- lanthanum oxyselenide (space group I4/mmm): r2SCAN energy above the hull (EAH) 0.0 meV/atom, crystal binding energy relative to isolated atoms 6.61 eV atom⁻¹, crystallographic density Dx 6.24 g/cm^3
- Ba(ClO4)2·3H2O (space group P63/m): r2SCAN energy above the hull (EAH) 47 meV/atom, crystal binding energy relative to isolated atoms 3.38 eV atom⁻¹, crystallographic density Dx 2.94 g/cm^3 [measured: density = 2.87 g/cm³]
- ordered LiI0.25Cl0.75 (space group Pmn21): r2SCAN energy above the hull (EAH) 14 meV/atom, crystal binding energy relative to isolated atoms 3.32 eV atom⁻¹, crystallographic density Dx 2.34 g/cm^3, ΔHf (incl. SOC) -1.883 eV atom⁻¹
- Ga3Li4Si3O12Br sodalite: r2SCAN energy above the hull (EAH) 0.0 meV/atom, crystal binding energy relative to isolated atoms 5.32 eV atom⁻¹, crystallographic density Dx 3.15 g/cm^3
- InCdIBr4 (space group C2/m): r2SCAN+rVV10 energy above the hull (EAH) 127 meV/atom, crystal binding energy relative to isolated atoms 2.45 eV atom⁻¹, crystallographic density Dx 4.05 g/cm^3, ΔHf (incl. SOC) -0.821 eV atom⁻¹
- orthorhombic yttrium indium oxide: r2SCAN energy above the hull (EAH) 44 meV/atom, crystal binding energy relative to isolated atoms 5.83 eV atom⁻¹, crystallographic density Dx 6.47 g/cm^3
- Ba6TeS5 (space group C2/m): r2SCAN+rVV10 energy above the hull (EAH) 27 meV/atom, crystal binding energy relative to isolated atoms 4.97 eV atom⁻¹, crystallographic density Dx 4.48 g/cm^3, ΔHf (incl. SOC) -2.365 eV atom⁻¹
- berthierite (FeSb2S4): r2SCAN energy above the hull (EAH) 37 meV/atom, crystal binding energy relative to isolated atoms 3.42 eV atom⁻¹, crystallographic density Dx 4.54 g/cm^3, ΔHf (incl. SOC) -0.336 eV atom⁻¹ [measured: density = 4.64 g/cm³ (berthierite), formation enthalpy = -256.2 kJ/mol, or -0.3793 eV/atom (298.15 K, critical compilation of equilibrium and calorimetric data)]
- C17H13Cl2NO4 (space group P-1): r2SCAN+rVV10 energy above the hull (EAH) 294 meV/atom, crystal binding energy relative to isolated atoms 5.09 eV atom⁻¹, crystallographic density Dx 1.59 g/cm^3
- BaZnSe2O6 (space group P21/c): r2SCAN energy above the hull (EAH) 9 meV/atom, crystal binding energy relative to isolated atoms 4.18 eV atom⁻¹, crystallographic density Dx 4.63 g/cm^3
- Sr6CuRu2O12 (space group C2/m): r2SCAN+U energy above the hull (EAH) 0.0 meV/atom, crystallographic density Dx 5.63 g/cm^3
- C14H10CdN6O6 (space group C2/c): r2SCAN+rVV10 energy above the hull (EAH) 427 meV/atom, crystal binding energy relative to isolated atoms 4.95 eV atom⁻¹, crystallographic density Dx 1.97 g/cm^3
- Zn2NBr (space group Pna21): r2SCAN energy above the hull (EAH) 0.0 meV/atom, crystal binding energy relative to isolated atoms 2.78 eV atom⁻¹, crystallographic density Dx 5.17 g/cm^3
- Gd3WO6(BO3) (space group P63): r2SCAN energy above the hull (EAH) 0.0 meV/atom, crystal binding energy relative to isolated atoms 6.97 eV atom⁻¹, crystallographic density Dx 7.84 g/cm^3, ΔHf (incl. SOC) -3.269 eV atom⁻¹
- Mn2BrF3 (space group P-3m1): r2SCAN+U+rVV10 energy above the hull (EAH) 92 meV/atom, crystallographic density Dx 3.82 g/cm^3
- CaGdAlO4 (space group I4mm): r2SCAN energy above the hull (EAH) 5 meV/atom, crystal binding energy relative to isolated atoms 6.48 eV atom⁻¹, crystallographic density Dx 6.02 g/cm^3
- La5C2Br9 (space group Pnma): r2SCAN+rVV10 energy above the hull (EAH) 0.0 meV/atom, crystal binding energy relative to isolated atoms 5.05 eV atom⁻¹, crystallographic density Dx 5.17 g/cm^3
- K4IO5 (space group I4): r2SCAN energy above the hull (EAH) 67 meV/atom, crystal binding energy relative to isolated atoms 3.17 eV atom⁻¹, crystallographic density Dx 3.38 g/cm^3, ΔHf (incl. SOC) -1.277 eV atom⁻¹
- Ni3Ba2NaO6 (space group C2/m): r2SCAN+U energy above the hull (EAH) 5 meV/atom, crystallographic density Dx 5.67 g/cm^3
- SnZnCa2F8 (space group P2/m): r2SCAN energy above the hull (EAH) 101 meV/atom, crystal binding energy relative to isolated atoms 4.60 eV atom⁻¹, crystallographic density Dx 4.27 g/cm^3, ΔHf (incl. SOC) -3.270 eV atom⁻¹
- MnGd2N3 (space group Immm): r2SCAN energy above the hull (EAH) 0.0 meV/atom, crystal binding energy relative to isolated atoms 5.66 eV atom⁻¹, crystallographic density Dx 8.57 g/cm^3
- SnGe4Te4Se (space group R3m): r2SCAN+rVV10 energy above the hull (EAH) 33 meV/atom, crystal binding energy relative to isolated atoms 3.36 eV atom⁻¹, crystallographic density Dx 6.09 g/cm^3, ΔHf (incl. SOC) -0.111 eV atom⁻¹
- Rh2Ti2SbAs (space group Pm): r2SCAN energy above the hull (EAH) 18 meV/atom, crystal binding energy relative to isolated atoms 5.24 eV atom⁻¹, crystallographic density Dx 7.72 g/cm^3, ΔHf (incl. SOC) -0.956 eV atom⁻¹
- Na2KSbCl6 (space group R3): r2SCAN+rVV10 energy above the hull (EAH) 35 meV/atom, crystal binding energy relative to isolated atoms 3.12 eV atom⁻¹, crystallographic density Dx 2.53 g/cm^3, ΔHf (incl. SOC) -1.734 eV atom⁻¹
- tungsten sulfoselenide (space group P-3m1): r2SCAN+rVV10 energy above the hull (EAH) 11 meV/atom, crystal binding energy relative to isolated atoms 5.48 eV atom⁻¹, crystallographic density Dx 8.43 g/cm^3, ΔHf (incl. SOC) -0.730 eV atom⁻¹
- Bi4CaS7 (space group Cm): r2SCAN+rVV10 energy above the hull (EAH) 24 meV/atom, crystal binding energy relative to isolated atoms 3.60 eV atom⁻¹, crystallographic density Dx 5.94 g/cm^3, ΔHf (incl. SOC) -0.660 eV atom⁻¹
- ZrMgN2 (space group I41/amd): r2SCAN energy above the hull (EAH) 0.0 meV/atom, crystal binding energy relative to isolated atoms 5.85 eV atom⁻¹, crystallographic density Dx 5.21 g/cm^3
- InAgFrF6 (space group P-1): r2SCAN energy above the hull (EAH) 16 meV/atom, crystallographic density Dx 5.51 g/cm^3, ΔHf (incl. SOC) -2.377 eV atom⁻¹
- CsAgF2 (space group Cmcm): r2SCAN energy above the hull (EAH) 45 meV/atom, crystal binding energy relative to isolated atoms 3.33 eV atom⁻¹, crystallographic density Dx 5.76 g/cm^3
- NpCsTe2 (space group P63/mmc): r2SCAN+rVV10 energy above the hull (EAH) 0.0 meV/atom, crystal binding energy relative to isolated atoms 4.12 eV atom⁻¹, crystallographic density Dx 6.34 g/cm^3, ΔHf (incl. SOC) -1.344 eV atom⁻¹
- ThLiNaS3 (space group P21/m): r2SCAN energy above the hull (EAH) 47 meV/atom, crystal binding energy relative to isolated atoms 4.78 eV atom⁻¹, crystallographic density Dx 4.30 g/cm^3, ΔHf (incl. SOC) -1.869 eV atom⁻¹
- NH4BPO4F (space group P213): r2SCAN energy above the hull (EAH) 0.0 meV/atom, crystal binding energy relative to isolated atoms 4.73 eV atom⁻¹, crystallographic density Dx 2.15 g/cm^3 [measured: density = 2.168 g/cm³ (cubic, X-ray density)]